Compound; Space group; System; Theory; Remark; Result; experiment
Cs2Se3; Cmc2_1; hole carriers; HSE06 with spin–orbit coupling; -; "S at carrier concentration 1e+18 cm⁻³ and T = 900 K 770 μV/K; S at carrier concentration 1e+19 cm⁻³ and T = 900 K 577 μV/K; S at carrier concentration 1e+20 cm⁻³ and T = 900 K 379 μV/K; S at carrier concentration 1e+21 cm⁻³ and T = 900 K 178 μV/K"; -
Y4ZrN5; I4/m; (100) surface, terminated by half a plane of YN over Y; DFT (r2SCAN); -; work function φ 1.59 eV; -
RhSbSe; P2_13; -; r²SCAN+rVV10; -; total magnetic moment per atom 0.00 μB per atom; -
La4Mg7Ge6; C2/m; (100) surface, ending in half a plane of Mg over Mg and Mg; DFT (r2SCAN); -; directionally averaged tensile surface stress 0.8 N/m; -
CuMnCr4S8; F-43m; -; DFT (r2SCAN); -; "m(Cu) -0.18 μ_B; m(Mn) 4.00 μ_B; m(Cr) 2.80 μ_B"; -
Na3BiV2O8; P2_1/c; -; DFT (r2SCAN); -; "6s orbital population per Bi atom (occupied states) 1.8; occupied Bi 6s band center relative to the valence band maximum -7.82 eV; 6p orbital population per Bi atom (occupied states) 1.2; occupied Bi 6p band center relative to the valence band maximum -4.17 eV; 3d orbital population per V atom (occupied states) 3.0; occupied V 3d band center relative to the valence band maximum -3.46 eV"; -
Sr4CuFe3O12; Im-3m; -; DFT (r2SCAN); -; total magnetic moment per atom 0.47 μB per atom; -
TiRhP; Pnma; -; DFT (r2SCAN); -; "mean net atomic charge of Ti from Bader analysis 1.49 e; mean net atomic charge of Rh from Bader analysis -0.58 e; mean net atomic charge of P from Bader analysis -0.91 e"; -
Ni2GaAl; P4/mmm; -; DFT (r2SCAN); -; E_f -0.54 eV atom⁻¹; -
zirconia; P3_121; -; AM05+U; -; atomic volume 25.2 Å³/atom; ZrO2 (P21/c): volume 11.70 Å³/atom (diffraction)
CuScS2; P3m1; electrons; r²SCAN with spin–orbit coupling; The undoped crystal's own electrons and holes change the coefficient by 10 μV/K or more up to 10¹⁸ per cm³ at 900 K, and the second set's often at heavier doping and lower temperature too. Those values hang on the gap, and on giving electrons and holes the same relaxation time. r2SCAN usually makes a gap too narrow. HSE06 gives these bands a gap of 1.89 eV; "largest ratio of power factor to scattering time at 300 K 15 ×10¹⁰ W/(m K² s); largest ratio of power factor to scattering time at 600 K 45 ×10¹⁰ W/(m K² s); largest ratio of power factor to scattering time at 900 K 78 ×10¹⁰ W/(m K² s)"; -
Mn7GeN2; P4/mmm; -; r²SCAN with spin–orbit coupling; -; "magnetocrystalline anisotropy coefficient -0.83 MJ/m³; magneto-crystalline anisotropy energy E_MCA -0.094 meV per magnetic atom; spin part of the magnetisation 0.24 T"; -